DFT results

formula	symmetry	system	measured	functional	remark	result
tetragonal MgTi₂MnIr₂Al₂	P-4m2, tetragonal	-	-	r2SCAN	-	energy above hull (E_hull) 13 meV/atom; E_coh per atom 5.19 eV/atom; DOS at EF 0.24 per eV per atom; Sommerfeld parameter γ from the bare DOS at EF 4.64 mJ/(mol K²); crystallographic density Dx 8.63 g/cm3; formation energy per atom including spin-orbit coupling -0.723 eV/atom
cubic MgHf₃N₄	Pm-3m, cubic	-	-	r2SCAN	-	wavenumber of the lowest-lying optical phonon at the Brillouin zone centre (negative if imaginary) 141.2 cm-1; mean linear expansion coefficient α at 300 K 6.039 ppm/K; Grüneisen γ(300 K) 1.715; isobaric heat capacity at 300 K 153.92 J/(mol K); S(298.15 K) 150.08 J/(mol K)
PdAg3Zn6	P21/m	-	-	r2SCAN	-	energy above hull (E_hull) 37 meV/atom; E_coh per atom 2.30 eV/atom; DOS at EF 0.25 per eV per atom; Sommerfeld parameter γ from the bare DOS at EF 6.0 mJ/(mol K²); crystallographic density Dx 9.13 g/cm3
orthorhombic SrNb₂F₁₁	Ibam, orthorhombic	-	-	r2SCAN	-	energy above hull (E_hull) 29 meV/atom; E_coh per atom 5.27 eV/atom; DOS at EF 0.09 per eV per atom; Sommerfeld parameter γ from the bare DOS at EF 2.9 mJ/(mol K²); crystallographic density Dx 3.73 g/cm3
Ca2MgGa6	P-3m1	-	-	r2SCAN	-	energy above hull (E_hull) 70 meV/atom; E_coh per atom 2.94 eV/atom; DOS at EF 0.32 per eV per atom; Sommerfeld parameter γ from the bare DOS at EF 6.75 mJ/(mol K²); crystallographic density Dx 4.74 g/cm3
trigonal In₂CrTe₄	P-3m1, trigonal	-	-	r2SCAN+rVV10, harmonic	-	r2SCAN ratio of the top to the bottom of the first phonon gap (1 if gapless) 1.07; r2SCAN-calculated energy of zero-point motion 20.2 meV/atom; S_vib(298 K, r2SCAN) 322.0 J/(mol K)
amorphous 52.7Ta₂O₅-47.3ZrO₂ (mol%)	-	-	-	r2SCAN+rVV10	a learned potential made the glass	S_vib at T = 300 K 2.39 k_B per atom; phonon zero-point energy 71.0 meV/atom
orthorhombic RuCuZnAl	Pmmm, orthorhombic	-	-	r2SCAN	-	energy above hull (E_hull) 58 meV/atom; E_coh per atom 4.17 eV/atom; DOS at EF 0.31 per eV per atom; Sommerfeld parameter γ from the bare DOS at EF 2.96 mJ/(mol K²); crystallographic density Dx 8.24 g/cm3
tetragonal VRhNiZn(110)	P4mm, tetragonal	7.7 Å thick film	-	PBEsol+DMFT	-	Sommerfeld coefficient 10.568 mJ/(mol K²)
hexagonal ordered Rb₀.₅Na₀.₅Tl₂	P6/mmm, hexagonal	-	-	r2SCAN	-	energy above hull (E_hull) 9 meV/atom; E_coh per atom 1.83 eV/atom; DOS at EF 0.47 per eV per atom; Sommerfeld parameter γ from the bare DOS at EF 3.33 mJ/(mol K²); crystallographic density Dx 7.45 g/cm3; formation energy per atom including spin-orbit coupling -0.185 eV/atom
cubic Zn₄B₆O₁₂S	I-43m, cubic	-	volume 9.67 Å³/atom (20 K, diffraction)	r2SCAN	-	300 K volume 9.73 A^3/atom; density at 300 K 4.08 g/cm3; B_static 192 GPa; bulk modulus K at T = 0 K 186 GPa; bulk modulus K at T = 300 K 185 GPa; heat capacity at constant pressure (T = 300 K) 331 J/(mol K)
hexagonal ScCrC₂	P6₃/mmc, hexagonal	-	-	r2SCAN, harmonic	-	r2SCAN ratio of the top to the bottom of the first phonon gap (1 if gapless) 1.15; r2SCAN-calculated energy of zero-point motion 77.8 meV/atom; S_vib(298 K, r2SCAN) 60.4 J/(mol K)
orthorhombic NbVN₂	Imm2, orthorhombic	-	-	PBEsol+DMFT	-	Sommerfeld coefficient 0.792 mJ/(mol K²)
rhombohedral SrAgNiZn	R3m, rhombohedral	-	-	PBEsol+DMFT	-	Sommerfeld coefficient 6.224 mJ/(mol K²)
monoclinic AuGaSe₂	Cc, monoclinic	-	-	r2SCAN+rVV10	-	constant-volume heat capacity at 50 K 42.0 J/(mol K); constant-volume heat capacity at 100 K 69.6 J/(mol K); constant-volume heat capacity at 200 K 89.6 J/(mol K); constant-volume heat capacity at 298 K 94.8 J/(mol K); constant-volume heat capacity at 600 K 98.4 J/(mol K); constant-volume heat capacity at 1000 K 99.2 J/(mol K)
rhombohedral IrCo₃Si₄	R3, rhombohedral	-	-	PET-OMAD-S (machine-learned potential)	-	S(298.15 K) 184.80 J/(mol K)
Ho3Pd2Ga9	Immm	-	-	r2SCAN	-	energy above hull (E_hull) 0.0 meV/atom; DOS at EF 0.17 per eV per atom; Sommerfeld parameter γ from the bare DOS at EF 5.6 mJ/(mol K²); crystallographic density Dx 8.94 g/cm3
monoclinic Ag₃FePd₃O₈	C2/m, monoclinic	-	-	r2SCAN+U	-	energy above hull (E_hull) 90 meV/atom; DOS at EF 0.24 per eV per atom; Sommerfeld parameter γ from the bare DOS at EF 8.4 mJ/(mol K²); crystallographic density Dx 6.64 g/cm3
rhombohedral AlCrO₃	R-3, rhombohedral	-	-	r2SCAN+U	-	constant-volume heat capacity at 50 K 2.5 J/(mol K); constant-volume heat capacity at 100 K 17.0 J/(mol K); constant-volume heat capacity at 200 K 57.0 J/(mol K); constant-volume heat capacity at 298 K 83.0 J/(mol K); constant-volume heat capacity at 600 K 111.5 J/(mol K); constant-volume heat capacity at 1000 K 119.5 J/(mol K)
rhombohedral Hf₃Co₈Ga	R3m, rhombohedral	-	-	r2SCAN	-	energy above hull (E_hull) 58 meV/atom; E_coh per atom 5.23 eV/atom; DOS at EF 0.87 per eV per atom; Sommerfeld parameter γ from the bare DOS at EF 24.7 mJ/(mol K²); crystallographic density Dx 11.25 g/cm3; formation energy per atom including spin-orbit coupling -0.258 eV/atom
rhombohedral Fe₈Al₁₈Si₅	R-3, rhombohedral	-	-	r2SCAN, harmonic	-	r2SCAN ratio of the top to the bottom of the first phonon gap (1 if gapless) 1.07; r2SCAN-calculated energy of zero-point motion 51.3 meV/atom; S_vib(298 K, r2SCAN) 704 J/(mol K)
tetragonal Ba₂CuAu₄Ge₃	P-4m2, tetragonal	-	-	r2SCAN	-	energy above hull (E_hull) 34 meV/atom; E_coh per atom 3.82 eV/atom; DOS at EF 0.41 per eV per atom; Sommerfeld parameter γ from the bare DOS at EF 9.6 mJ/(mol K²); crystallographic density Dx 10 g/cm3; formation energy per atom including spin-orbit coupling -0.508 eV/atom
hexagonal NaBe₄SbO₇	P6₃mc, hexagonal	-	-	r2SCAN	-	S_vib(50 K) 5 J/(mol K); S_vib(100 K) 30 J/(mol K); S_vib(200 K) 94 J/(mol K); S_vib(298 K) 160 J/(mol K); S_vib(600 K) 330 J/(mol K); S_vib(1000 K) 481 J/(mol K)
rhombohedral HfZrZn₁₇	R3m, rhombohedral	-	-	r2SCAN	-	energy above hull (E_hull) 11 meV/atom; E_coh per atom 2.11 eV/atom; DOS at EF 0.22 per eV per atom; Sommerfeld parameter γ from the bare DOS at EF 9.9 mJ/(mol K²); crystallographic density Dx 8.25 g/cm3; formation energy per atom including spin-orbit coupling -0.157 eV/atom